Measured properties

compound & method & conventional cell volume [Å³] \\
\hline
Ca2ZnSi2O7 (melilite, P-421m, 24 atoms per cell, 298 K, X-ray diffraction) & experiment & 310 \\
Li3Sb (β, cubic, Fm-3m, 16 atoms per cell) & experiment & 282 \\
Zr4Ni2N (Fd-3m, 112 atoms per cell, powder, X-ray diffraction) & experiment & 1800 \\
C12H12Cl4CuN2 (P-1, 31 atoms per cell, 273 K, diffraction) & experiment & 359 \\